formula & space group & case & theory & remark & result & observed \\
\hline
rhombohedral Na3NiCo3O8 & R-3m, #166 & - & r2SCAN+U & - & pressure derivative of the band gap -6.2 meV/GPa; calculated slope of E_g versus the natural logarithm of volume 0.81 eV; calculated dE_g^dir/d ln V 0.94 eV; hydrostatic bulk modulus 130 GPa & - \\
monoclinic BaSr2Y2Cu2PtO10 & Cm, #8 & - & r2SCAN+U & - & Θ_CW -12 K & - \\
orthorhombic SrCaZnP2 & Cmc21, #36 & lithium on the zinc site & DD-RSH-CAM & - & (−/0) CTL above the VBM 0.02 eV; (−/0) CTL below the CBM 1.19 eV & - \\
γ-titanium monoaluminide & P4/mmm, #123 & uniaxial ε_[001] = -3%, ε_⊥ = 0 & LDA & - & lowest Γ-point phonon frequency excluding acoustic modes (imaginary reported as negative) 294.3 cm^-1 & - \\
Sc3Au4Zn2Ga2 & P-3m1 & - & r2SCAN & - & average Bader volume of Sc 11.4 Å^3; average Bader volume of Au 26.8 Å^3; average Bader volume of Zn 16.2 Å^3; average Bader volume of Ga 15.9 Å^3 & - \\
monoclinic ScBi2SbTe6 & Pm, #6 & two-dimensional structure, 1L & HSE06+D3 & - & calculated band gap 1.3 eV & - \\
trigonal Ta10Ga6N & P-31m, #162 & - & r2SCAN & - & imaginary part of the dielectric constant due to interband transitions at 0.5 eV 53; imaginary part of the dielectric constant due to interband transitions at 0.75 eV 39; imaginary part of the dielectric constant due to interband transitions at 1 eV 33; imaginary part of the dielectric constant due to interband transitions at 1.25 eV 28; imaginary part of the dielectric constant due to interband transitions at 1.5 eV 23; imaginary part of the dielectric constant due to interband transitions at 2 eV 25 & - \\
monoclinic ScCuSSe(1 1 0) surface & C2/m, #12 & 10.7 Å slab & HSE06 & - & calculated E_g^dir 2.368 eV & - \\
La4Y2O9 & P3m1 & - & PBEsol & - & lowest Γ-point phonon frequency excluding acoustic modes (imaginary reported as negative) 53.43 cm^-1; average ε_∞ 4.786; direction-averaged lattice contribution to the thermal conductivity at 300 K 2.809 W/m·K; in-plane (⊥ c) lattice thermal conductivity at 300 K 2.920 W/m·K; c-axis lattice thermal conductivity at 300 K 2.588 W/m·K; mean κ_lat of the monoisotopic crystal at T = 300 K 2.810 W/m·K & - \\
BaTiSi3O9(0001) on a Pb3O4(110) substrate & - & - & r2SCAN+rVV10 & - & shortest distance across the interface 1.61 Å & - \\
tetragonal UPSe & P4/nmm, #129 & - & r2SCAN & - & magnetisation μ_0M 0.44 T; electron spin polarisation at ε_F 78 % & UPSe (I4/mmm): saturation moment per atom 0.3433 μB (5 K, spontaneous moment from easy-axis magnetisation) \\
orthorhombic Fe5Ir3 & Cmmm, #65 & compare: elements & RPBE & - & V_0 (RPBE) 13.63 Å^3/atom; energy of formation E_f at the RPBE level -0.040 eV/atom; RPBE max. site moment 3.07 μB & - \\
La6ScMg5 & Cmmm & - & r2SCAN & - & principal EFG component V_zz at the Sc site 0.37 ×10²¹ V/m²; (V_xx − V_yy)/V_zz at the Sc site 0.24; Sc quadrupolar coupling constant C_Q (absolute value) 1.96 MHz; highest ν_NQR(Sc) 0.417 MHz & - \\
tetragonal YMg4Cu2 & P42/mnm, #136 & - & r2SCAN & - & imaginary part of the dielectric constant due to interband transitions at 3 eV 8.2; imaginary part of the dielectric constant due to interband transitions at 5 eV 2.9 & - \\
orthorhombic Rb3MoN3 & Cmcm, #63 & - & r2SCAN & - & hull distance 0.0 meV per atom; atomisation energy per atom 3.65 eV/atom; ρ 4.30 g cm⁻³ & - \\
triclinic VNICl3 & P-1, #2 & - & r2SCAN + SOC & - & energy separation of the spin-split valence bands 0.00 meV; valence-band spin-splitting constant 0.00 eV Å; spin-orbit-induced spin splitting in the conduction band 0.00 meV; spin-splitting strength α in the conduction band 0.00 eV Å & - \\
MgSe0.75Te0.25/Hg0.5625Mg0.4375Se on CdS0.4375Se0.5625(001) & - & - & HSE06 + SOC & - & conduction-band edge of Hg0.5625Mg0.4375Se above that of MgSe0.75Te0.25 -1.511 eV; valence-band edge of MgSe0.75Te0.25 above that of Hg0.5625Mg0.4375Se -0.260 eV; calculated E_g(MgSe0.75Te0.25) 2.922 eV; calculated E_g(Hg0.5625Mg0.4375Se) 1.151 eV & - \\
orthorhombic NpOF & Pmmn, #59 & - & r2SCAN & - & absolute value of the spin moment μ_S at the Np site (SOC included) 3.23 μB & - \\
hexagonal VCo4Pt & P6/mmm, #191 & - & r2SCAN + SOC & - & spin-only saturation magnetization μ₀M_s 0.85 T & - \\
monoclinic Re3Se4Br & P21/c, #14 & - & r2SCAN & - & average Bader volume of Re 14.4 Å^3; average Bader volume of Se 29.8 Å^3; average Bader volume of Br 34.9 Å^3 & - \\
YAg2 & I4/mmm & - & r2SCAN & - & formation energy -0.3 eV/atom & formation enthalpy -79.8 kJ/mol (high-temperature direct synthesis calorimetry) \\
monoclinic Nd2CuGe2O8 & Cm, #8 & - & r2SCAN & 4f levels left out & hull distance 0.0 meV per atom; ρ 6.20 g cm⁻³; net magnetic moment excluding 4f moments 0.00 μB per formula unit & - \\
monoclinic InAlCrF6 & C2, #5 & - & r2SCAN+U & - & maximum phonon wavenumber 649 cm^-1; highest zone-centre LO frequency 649 cm^-1; average phonon frequency 280 cm^-1; θ_D (from mean phonon frequency) 537 K; width of the widest forbidden frequency range between phonon bands 22 cm^-1; ZPE 52.1 meV per atom & - \\
trigonal CsCdTlCl6 & P312, #149 & - & PBEsol & - & formation energy -1.2 eV/atom & - \\